First-principles data

1. Hf2VAl3 in P63/mmc: r2SCAN interband ε_2 at 3 eV 16, interband ε_2 at 5 eV 7.2
2. YScV2O8 in I-4m2, no. 119: r2SCAN+U net magnetization 0.00 μB/atom
3. B4 zinc oxide, defect pair of a zinc vacancy and an indium atom occupying a zinc lattice site: r2SCAN pair binding energy (In_Zn^{1+} + V_Zn^{0} -> (In_Zn–V_Zn)^{1+}, positive means attraction) 0.39 eV, pair binding energy (In_Zn^{1+} + V_Zn^{1-} -> (In_Zn–V_Zn)^{0}, positive means attraction) 0.76 eV, pair binding energy (In_Zn^{1+} + V_Zn^{2-} -> (In_Zn–V_Zn)^{1-}, positive means attraction) 1.07 eV
4. amorphous SiO2/largely crystalline HfO2 with a mixed oxide layer of 50% In and 50% Li at 3.6×10¹⁴ cations/cm²: r2SCAN with HSE06's opening (remark: a learned potential made the glass; this method failed its lab check) calculated bandgap (slab calculation) 4.518 eV
5. Ru3RhSn8 in P422, no. 89: MACE-MPA-0 (machine-learned potential) minimum optical phonon frequency ω_min at the Γ point (imaginary modes negative) 65.13 cm^-1
6. Cu2Au5Zn2 in C2/m, no. 12: r2SCAN V_zz at the Cu nucleus -1.51 ×10²¹ V/m², quadrupole asymmetry parameter for copper 0.10, Cu quadrupolar coupling magnitude 8.02 MHz, highest NQR transition frequency for Cu 4.02 MHz, V_zz at the Zn nucleus 2.84 ×10²¹ V/m², quadrupole asymmetry parameter for zinc 0.14
7. LiCm2IrO6 in P21/c, no. 14: r2SCAN magnitude of the Cm spin magnetic moment with spin-orbit coupling 6.11 μ_B, absolute local spin moment on Ir including SOC 0.65 μ_B, total spin moment (SOC included) 11.83 μB per formula unit
8. Ca2Pt2Cd (011) surface in Immm, no. 71, terminated by a half-occupied layer of Cd over Pt: r2SCAN outward displacement of the outermost Cd atoms relative to the slab centre -0.01 angstrom
9. diaboleite (Pb2Cu(OH)4Cl2): r2SCAN+rVV10 and HSE06 highest infrared-active longitudinal optical mode frequency 3652 cm^-1
10. 1L-Mo0.75W0.25Te2/1L-PtSTe: r2SCAN+rVV10 interfacial binding energy (E_b) 15.80 meV Å⁻², interlayer separation 3.901 angstrom, interface dipole -0.053 eV
11. kagome Fe3Sn2 in R-3m, no. 166: HSE06 net magnetization 1.69 μB/atom; vs measured: net moment = 1.18 μB/atom (roughly, at 5 K)
12. C2H6ClNO4S2 in P21/c, no. 14: r2SCAN+rVV10 Bader volume averaged over C sites 10.9 Å^3, Bader volume averaged over H sites 5.8 Å^3, Bader volume averaged over O sites 17.3 Å^3, Bader volume averaged over N sites 11.0 Å^3, Bader volume averaged over S sites 5.9 Å^3, Bader volume averaged over Cl sites 26.2 Å^3
13. Pu2C3-type thorium sesquicarbide (100) surface: r2SCAN surface energy per unit area 1.38 J/m^2
14. InGaPBi in P3m1, no. 156: SevenNet-l3i5 (machine-learned potential) minimum optical phonon frequency ω_min at the Γ point (imaginary modes negative) 46.10 cm^-1
15. HfMnGe in P-62m, no. 189: r2SCAN stiffness matrix element C11 220 GPa, stiffness matrix element C12 54.2 GPa, stiffness matrix element C13 92.0 GPa, stiffness matrix element C33 200 GPa, stiffness matrix element C44 103 GPa
16. CuInS2 (copper indium sulfide) in Pna21, no. 33, p-type carriers: HSE06 + spin-orbit coupling maximum power factor divided by relaxation time at 300 K 9.7 ×10¹⁰ W/(m K² s), maximum power factor divided by relaxation time at 600 K 29 ×10¹⁰ W/(m K² s), maximum power factor divided by relaxation time at 900 K 45 ×10¹⁰ W/(m K² s)
17. YSc2GeC in P4/mmm: r2SCAN (remark: metallic, and in good metals electrons carry most of the heat) bulk/shear modulus ratio 1.28, v_l 6.73 km/s, v_t 4.17 km/s, average sound speed v_avg 4.59 km/s, Debye temperature T_D 512 K, κ_L,min 1.2 W m⁻¹ K⁻¹
18. Sr3Ca3Au4 in Amm2, no. 38: r2SCAN interband ε_2 at 3 eV 2.1, interband ε_2 at 5 eV 3.6
19. ScAl2N3 in Cmc21: r2SCAN (remark: without LO-TO splitting) highest Γ-point phonon frequency 736 cm^-1
20. Sn3PtS8 in R-3m, no. 166, free-standing 2D crystal, 1-layer slab: TM (remark: doubtful: it includes the strain energy of another functional's geometry) E_form -0.51 eV atom⁻¹
21. RhCo7 in Fm-3m: r2SCAN minimum optical phonon frequency ω_min at the Γ point (imaginary modes negative) 122.7 cm^-1
22. YAgCr2O8 in I-4, no. 82: r2SCAN (remark: signs depend on the cell's orientation) r51 Pockels coefficient 3.08 pm/V, r13 Pockels coefficient 1.54 pm/V, r63 Pockels coefficient 0.75 pm/V, r41 Pockels coefficient 0.04 pm/V
23. Y6Ir5Al7 in P63/mcm, no. 193: r2SCAN reflectance at 450 nm 46 %, reflectance at 550 nm 52 %, reflectance at 633 nm 53 %, reflectance at 650 nm 53 %
24. Sc3IrAg2 in Cmmm, no. 65: r2SCAN ρλ figure of merit along the worst transport axis 16.0 ×10⁻¹⁶ Ω m²
25. P in Pm: r2SCAN+rVV10 and r2SCAN effective LO phonon energy ħω_LO 35 meV
26. monoclinic HfO2 in P21/c, interstitial Cr: r2SCAN with HSE06 band edges transition level ε(5+/4+) measured from the VBM 0.15 eV, transition level ε(5+/4+) measured down from the CBM 5.54 eV, transition level ε(4+/3+) measured from the VBM 0.84 eV, transition level ε(4+/3+) measured down from the CBM 4.85 eV, transition level ε(3+/2+) measured from the VBM 2.15 eV, transition level ε(3+/2+) measured down from the CBM 3.53 eV
27. HgBi2 in P-3m1, (10-11) surface, 9.4 Å film: LDA (remark: doubtful: it includes the strain energy of another functional's geometry) surface energy per unit area 0.55 J/m^2
28. UFe2P2 in P4/nmm, no. 129: PBEsol c44 101.9 GPa, largest local magnetic moment (spin contribution) 0.329 μ_B, Poisson's ratio ν_H in the Hill approximation 0.307, longitudinal acoustic velocity (polycrystalline average) 5.949 km/s, shear sound speed (polycrystalline) 3.140 km/s, Debye temperature from elastic wave velocities 442.8 K
29. Ba2CoAgN in P4/mmm, no. 123: r2SCAN net magnetization 0.00 μB/atom
30. Zr4CoRu3 in P4/mmm, no. 123: r2SCAN DOS at the Fermi level 0.38 per eV per atom
31. YbNiSb half-Heusler, aluminum atom occupying a nickel lattice site, substitution level 1/8: PBEsol (remark: doubtful) substitution energy E_sub 0.54 eV
32. TiIrZn in Cmcm, no. 63: r2SCAN stiffness matrix element C44 82.4 GPa, stiffness matrix element C55 106 GPa, stiffness matrix element C66 72.3 GPa